When Y5Zr (space group Amm2, #38) is calculated with r2SCAN meta-GGA, the ρλ product along the least favorable axis is 31.0 ×10⁻¹⁶ Ω m² and the degree of spin polarization of the current is -3 %. Experimentally, YAuSi (P63mc) has a volume of 20.03 Å³/atom (diffraction). We ran SevenNet-l3i5 (machine-learned potential) on YAuSi (space group P-6m2, #187) and found that its volume per atom is 21 Å³ per atom. We ran r2SCAN meta-GGA on PtRhSbO6 (space group P-31c, #163) and found that its density-of-states mass of conduction electrons is 5.7 m₀, its effective density of states in the conduction band at 300 K is 3.4e+20 cm^-3, its spacing of the two lowest CBs is 0.00 eV, its hole effective mass mh* is 2.4 m₀, its valence-band density-of-states effective mass is 3.6 m₀ and its Nv at 300 K is 1.7e+20 cm^-3. When p-type transport in Cu2InAlSe4 (space group I-4, #82) is calculated with HSE06 + SOC, the absolute Seebeck coefficient S(T = 300 K) at doping level N = 1e+18 cm⁻³ is 538 μV/K, the absolute Seebeck coefficient S(T = 300 K) at doping level N = 1e+19 cm⁻³ is 343 μV/K, the absolute Seebeck coefficient S(T = 300 K) at doping level N = 1e+20 cm⁻³ is 168 μV/K and the absolute Seebeck coefficient S(T = 300 K) at doping level N = 1e+21 cm⁻³ is 69 μV/K. We ran r²SCAN with HSE06 band edges on a native F interstitial (F_i) in Ba3NF3 (space group P21/m, #11) (remark: further charges may be stable) and found that its PL FWHM (300 K, electron capture, initial charge 0) is 0.45 eV. When MgSiP2 (space group Pna21, #33) is calculated with r2SCAN meta-GGA, the ν of the strongest IR band is 493 cm^-1, the integrated IR intensity (strongest peak) is 452 km/mol, the summed IR intensity ΣI_IR is 1910 km/mol and the wavenumber of the highest-lying longitudinal polar phonon is 532 cm^-1. When CrMn2SnN (space group P4/mmm, #123) is calculated with r2SCAN meta-GGA, the modulus of rigidity (G) is 62.4 GPa, the Young's modulus (Y) is 155 GPa, the Poisson's ratio ν is 0.24, the D_calc is 7.04 g/cm3, the bulk modulus of elasticity is 98.8 GPa and the universal elastic anisotropy index is 0.07. In the lab, Pm2O3 (P-3m1) shows a density of 7.53 g/cm³ (hexagonal). We ran r2SCAN meta-GGA on Pm2O3 (space group P-3m1) (remark: 4f levels left out) and found that its energy above hull (E_hull) is 11 meV/atom and its D_calc is 7.45 g/cm3. When a-ZnO-SnO2 (molar ratio 57:43) is calculated with r2SCAN meta-GGA (remark: a learned potential made the glass), the ε(0) is 14.949. We ran r²SCAN+rVV10 with HSE06 band edges on F on Te's site in wurtzite MgTe (space group P63mc) (remark: further charges may be stable) and found that its PL band width W(300 K) for hole capture by the -1 state is 0.52 eV. We ran HLE17 on Mg2ZrSnO6 (space group R3, #146) and found that its conduction-band effective mass is 1.25 m₀. We ran r2SCAN meta-GGA on La2RuIr3P4 (space group P-4m2, #115) and found that its Vzz at the La nucleus is -0.95 ×10²¹ V/m², its quadrupole asymmetry parameter for lanthanum is 0.81, its magnitude of e²qQ/h at the La site is 4.72 MHz, its max. NQR freq. (La) is 0.941 MHz, its Vzz at the Ru nucleus is -4.86 ×10²¹ V/m² and its quadrupole asymmetry parameter for ruthenium is 0.00. When cubic CdS(100)/cubic CuI(100), fit 2 is calculated with r²SCAN+rVV10 (remark: not checked against measurements), the valence-band edge of CdS above that of CuI is -2.04 eV and the conduction-band edge of CdS above that of CuI is -2.06 eV. When the β-In0.5Al1.5O3/β-In0.25Al0.75GaO3 heterojunction (substrate: β-Ga2O3(001)) is calculated with a dielectric-dependent hybrid + SOC, the conduction-band edge of β-In0.25Al0.75GaO3 above that of β-In0.5Al1.5O3 is -0.401 eV, the calculated bandgap of β-In0.5Al1.5O3 is 6.107 eV and the calculated bandgap of β-In0.25Al0.75GaO3 is 5.496 eV. We ran r²SCAN + SOC on Co2AlGe (space group P4/mmm) and found that its spin part of the magnetisation is 0.34 T. We ran Meep, on r²SCAN on Zr2TiO3 (space group P-62m, #189) (gap: HSE06, wavelength: 430, period: 100, width: 30, height: 150) and found that its wire grid polariser extinction ratio (ER) at 430 nm is 27.0 dB and its WGP transmittance T at λ = 430 nm is 74 %. When Cs2CoPd3F12 (space group P-1) is calculated with r²SCAN+U shifted to the HSE06 gap, the calculated absorption onset relative to the band gap is 0.10 eV, the direct absorption edge (α = 10 μm⁻¹) is 2.62 eV, the linear absorption coefficient (direct transitions, 589 nm) is 1.3 per μm and the ideal PCE at 0.5 μm absorber thickness (direct transitions only) is 19.8 %. When Co3PtNi2 (space group P2/m, #10) (uniaxial [010] strain of +1.5%) is calculated with EAM (force field), the volume per atom is 12 Å³ per atom. When Sc6CoSn2 (space group P-62m, #189) is calculated with r2SCAN meta-GGA, the number of 5p electrons per tin atom in filled states is 3.4 and the tin 5p band centre (filled states only, Fermi level at zero) is -2.51 eV. When CaPdSn2 (space group P21/m, #11) is calculated with r2SCAN meta-GGA, the interband contribution to ε2 at 3 eV is 11 and the interband contribution to ε2 at 5 eV is 6.1. When amorphous Mg0.8La0.2O1.1 on GaN is calculated with r²SCAN with hybrid band edges (remark: a learned potential made the glass), the ΔEv (barrier for holes) is 1.336 eV. When cubic perovskite SrHfO3 is calculated with r2SCAN meta-GGA, the number of 5d electrons per hafnium atom in filled states is 1.8, the barycentre of the filled part of the Hf 5d band referenced to the valence band edge Ev is -3.01 eV, the number of 2p electrons per oxygen atom in filled states is 5.1 and the barycentre of the filled part of the O 2p band referenced to the valence band edge Ev is -1.90 eV. We ran HSE06 hybrid DFT on Li2SrGeTe4 (space group I-42m, #121) and found that its calculated E_gap is 0.8 eV. When Zn(0001) on rock salt-type KBr(001) is calculated with r²SCAN+rVV10, the metal–substrate distance is 3.36 Å. When AlTi3N2 MAX phase is calculated with r2SCAN meta-GGA, the closest Ti–N contact distance is 2.07 Å and the closest Al–Ti contact distance is 2.82 Å. We ran r²SCAN, against HSE06's band edges on K on Ba's site in Ba2GaTaO6 (space group Fm-3m) and found that its depth of the impurity acceptor level above the top of the valence band is 0.55 eV and its deepest defect transition level, from the nearer of the VBM and CBM is 0.55 eV. We ran r2SCAN meta-GGA on BaZn2GaAl (space group I4mm, #107) and found that its mean Bader effective charge QB of Ba is 1.19 e, its mean Bader effective charge QB of Zn is -0.44 e, its mean Bader effective charge QB of Ga is -0.66 e and its mean Bader effective charge QB of Al is 0.35 e. We ran r2SCAN meta-GGA on Sr3Au4In (space group Immm, #71) and found that its volume per atom is 30 Å³ per atom. When C5H5FBrN (space group P21/m, #11) (pressurized to 1.5 GPa) is calculated with rVV10, the volume per atom is 11 Å³ per atom. When HfNiRhAu (space group Pmmm, #47) is calculated with r2SCAN meta-GGA (remark: metallic, and in good metals electrons carry most of the heat), the ratio of bulk to shear moduli (K/G) is 2.16, the vl is 4.75 km s⁻¹, the sound velocity vT (shear mode) is 2.54 km s⁻¹, the average sound velocity is 2.83 km s⁻¹, the Debye characteristic temperature is 341 K and the κL,min is 0.89 W m⁻¹ K⁻¹. When Co(NH3)6(SeCN)Cl2 (space group C2/m, #12) is calculated with r²SCAN+rVV10, the number of 3d electrons per cobalt atom in filled states is 7.4, the barycentre of the filled part of the Co 3d band referenced to the valence band edge Ev is -1.27 eV, the number of 2p electrons per carbon atom in filled states is 2.2, the barycentre of the filled part of the C 2p band referenced to the valence band edge Ev is -3.50 eV, the number of 2p electrons per nitrogen atom in filled states is 4.2 and the barycentre of the filled part of the N 2p band referenced to the valence band edge Ev is -5.74 eV. When Fe2Ni2Tl (space group R-3m, #166) is calculated with DFT (PBEsol), the lowest optical phonon frequency at Γ (imaginary shown as negative) is 134.3 cm^-1.